DFT results

Task: estimate the r2SCAN+rVV10 result for triclinic C16H26O2S2 [P-1, No. 2].
Answer: mean atomic volume 9 Å3/atom
In experiments on it, the volume is 9.39 Å³/atom (293 K, diffraction).

Task: estimate the r2SCAN shifted to the HSE06 gap result for orthorhombic RbBa2RuO5 [Immm, No. 71].
Answer: na(589 nm) 2.56, refractive index nb at 589 nm 2.23 and index of refraction for c-polarized light (589 nm) 2.35

Task: estimate the r2SCAN+U shifted to the HSE06 gap result for Ce2Ta2O7Cl2 [C2/m].
Answer: long-wavelength refractive index 2.07, high-frequency dielectric constant ε∞ 4.29, refractive index n (λ = 589 nm) 2.13, static electronic birefringence 0.021, birefringence at 589 nm 0.041 and energy at which direct absorption first reaches 1 per micrometre 2.60 eV

Task: estimate the r²SCAN result for trigonal CaAg8Bi3 [P3m1, No. 156].
Answer: bulk modulus B 72 GPa

Q: What does r2SCAN shifted to the HSE06 gap give for trigonal Rb3Tm(BO3)2 [P-3m1, No. 164]?
A: The long-wavelength refractive index is 1.65, the high-frequency dielectric constant ε∞ is 2.71, the refractive index n (λ = 589 nm) is 1.66, the static electronic birefringence is 0.041, the birefringence at 589 nm is 0.043 and the Abbe's number is 60.

Q: What does r²SCAN give for orthorhombic SrB4O7 [Pmn21, No. 31]?
A: The high-frequency dielectric constant ε∞ is 3.03, the ionic dielectric constant is 6.15, the index of refraction is 1.74, the linear birefringence is 0.003, the reflectivity below the band gap is 0.073 and the electronic polarizability is 9.69 Å³ per formula unit.
Experiment gives it a refractive index of 1.734 (at 589 nm, least principal value).

Q: What does r2SCAN+rVV10 give for monoclinic C8H8N6NiS2 [P21/c, No. 14]?
A: The B/G ratio is 1.88, the longitudinal speed of sound is 3.82 km/s, the transverse acoustic velocity is 2.13 km/s, the average elastic wave velocity vm is 2.37 km/s, the Debye characteristic temperature is 318 K and the minimum lattice thermal conductivity is 0.91 W/(m K).

Q: What does PET-OMat-S (machine-learned potential) give for InAlBSb3 [Cc]?
A: The longitudinal sound velocity vl (polycrystalline) is 4.226 km/s, the shear sound speed (polycrystalline) is 2.381 km/s and the elastic Debye temperature θD is 260.9 K.

Q: What does LDA (VWN) give for MgY2Rh2 [Immm] (at 3 GPa)?
A: The density of states within about 0.2 eV of the Fermi energy is 0.525 states/eV per atom.

Task: estimate the r²SCAN result for Ti6PtAl2 [P-62m].
Answer: N(EF) including spin-orbit coupling 0.87 per eV per atom and cohesive energy including spin-orbit coupling 4.93 eV/atom

Q: What does HSE06 with spin–orbit coupling give for electrons in HfSe3 [P21/m]?
A: The S (600 K, doping 1e+18 cm⁻³) is -632 μV/K, the S (600 K, doping 1e+19 cm⁻³) is -436 μV/K, the S (600 K, doping 1e+20 cm⁻³) is -240 μV/K and the S (600 K, doping 1e+21 cm⁻³) is -88 μV/K.

Q: What does r2SCAN+U give for Ca2MnTiO6 [P21/c]?
A: The per-axis rms displacement of Ca atoms from equilibrium at 0 K is 0.048 Å, the per-axis rms displacement of Mn atoms from equilibrium at 0 K is 0.033 Å, the per-axis rms displacement of Ti atoms from equilibrium at 0 K is 0.038 Å and the per-axis rms displacement of O atoms from equilibrium at 0 K is 0.055 Å.

Q: What does r2SCAN+U give for CsCo(SO4)2 [P-1]?
A: The E_f is -1.6 eV/atom.

Q: What does r2SCAN+rVV10 give for K2AgNbS4 [Fddd]?
A: The bandgap pressure coefficient αP is -18.8 meV/GPa, the calculated volume deformation potential of the band gap aV is 0.40 eV, the calculated dE_g^dir/d ln V is 0.40 eV and the bulk modulus −V(∂P/∂V) is 21.0 GPa.

Task: estimate the HSE result for a Li dopant on a Zn site (LiZn) in orthorhombic ZnWO3F2 [Cmcm, No. 63] (remark: further charges may be stable).
Answer: E(1-/0) - E_VBM 1.02 eV and E_CBM - E(1-/0) 4.02 eV

Task: estimate the r²SCAN result for tetragonal MgZrNi2Sb2 [I-42d, No. 122].
Answer: n(Sb 5p) per atom summed over filled states 4.0 and centre of gravity of the occupied Sb 5p states with respect to the top of the valence band -3.79 eV

Task: estimate the r2SCAN with the gap of HSE06, with independent particles result for rhombohedral LuHf7NiRh4Ir3Bi8 [R3m, No. 160].
Answer: extinction coefficient κ of the film at a wavelength of 365 nm 2.32 and real part of the film's complex refractive index at 365 nm 4.00

Task: estimate the r²SCAN result for Tb3FeAlS7 [P63] (at 300 K).
Answer: lattice thermal conductivity along the a axis 0.60 W/(m K), b-axis lattice thermal conductivity 0.60 W/(m K) and κph ∥ c 0.91 W/(m K)

Q: What does r²SCAN give for trigonal Ca6N3Br2Cl [P-3m1, No. 164]?
A: The Ca–N nearest-neighbor distance is 2.45 Å, the Ca–Cl nearest-neighbor distance is 2.96 Å and the Ca–Br nearest-neighbor distance is 3.08 Å.

Task: estimate the DD-RSH-CAM with spin-orbit coupling result for La10Bi8O27 [P1].
Answer: calculated excess of the smallest direct bandgap over the fundamental bandgap at the DD-RSH-CAM level 0.00 eV

Q: What does r²SCAN give for Co3Ni2Pt3 [Immm]?
A: The relative change in magnetic moment per unit volumetric strain, (dM/M)/(dV/V) is 0.32 and the bulk modulus −V(∂P/∂V) is 215 GPa.

Task: estimate the r²SCAN result for tetragonal CuAg4In [P4/mmm, No. 123].
Answer: real relative permittivity (n² − k²) at 633 nm -14 and imaginary part of the dielectric function at 633 nm 12

Task: estimate the r²SCAN result for monoclinic Li2NpZr2S6 [C2/m, No. 12].
Answer: calculated E_gap with SO coupling 0.00 eV

Task: estimate the r²SCAN result for triclinic Er2(SeO3)3 [P-1, No. 2] (at 600 K).
Answer: κL along a in a single 100 nm grain 1.2 W/(m K), b-axis κph within one 100 nm crystallite 0.95 W/(m K) and phonon thermal conductivity in the c direction inside one 100 nm grain 0.96 W/(m K)